Simulation summary

With r2SCAN+rVV10, we obtain for RbPb2PuBr8 (P2/m, no. 10) a volume of 37.4 Å3/atom. With PBEsol, we obtain for La2CrMoO8 (C2, no. 5) (+1% uniaxial strain along [001]) a volume of 13.3 Å3/atom. Calculations on Rb2H2SSe (Pm, no. 6) with SevenNet-l3i5 (machine-learned potential) yield a volume of 28.9 Å3/atom. Calculations on RbNa2Cd2F7 (I4/mmm) with r2SCAN yield a volume of 15.5 Å3/atom. Calculations on Ni2Al3 (I4/mmm, no. 139) with PET-OMat-S (machine-learned potential) yield a volume of 12.8 Å3/atom. With PBEsol, we obtain for NbNiMo4 (Cmmm, no. 65) a volume of 15.0 Å3/atom. With HSE06, we obtain for Sr3SnS (Pm-3m, no. 221) a volume of 35.8 Å3/atom. Calculations on Li2RhGa (F-43m, no. 216) (+1.2% biaxial strain in the (001) plane) with HSE06 yield a volume of 13.2 Å3/atom. In experiments on unstrained Li2RhGa (F-43m), the volume is 13.72 Å³/atom (diffraction). Calculations on BaSrMg2Si2 (P4mm, no. 99) with r2SCAN yield a volume of 27.2 Å3/atom. Calculations on Fr2TlGdF6 (Fm-3m, no. 225) with r2SCAN yield a volume of 23.3 Å3/atom. Calculations on VN2S6 (R3, no. 146) (+0.75% biaxial strain in the (0001) plane) with rVV10 yield a volume of 18.1 Å3/atom. Calculations on Ti6TaIr5 (Cmmm, no. 65) with r2SCAN yield a volume of 15.1 Å3/atom.